1. rhombohedral Ba2BiTaO6: hybrid DFT (HSE06) calculated minimum direct energy gap 3.64 eV; vs experimental value: Ba2BiTaO6 (R-3): band gap = 3.2 eV (film, 40 nm, optical absorption)
2. orthorhombic SrMgSn [Pnma]: DFT (r2SCAN) ρ 4.31 g/cm3, cohesive energy E_c 2.92 eV atom⁻¹, electronic density of states at the Fermi level N(E_F) 0.02 per eV per atom
3. trigonal MgZnSSe [P3m1]: DFT (PBEsol) V/N 22 Å³/atom
4. trigonal AgLuTe2 [P3m1]: hybrid DFT (HSE06) formation energy per atom -1.0 eV atom⁻¹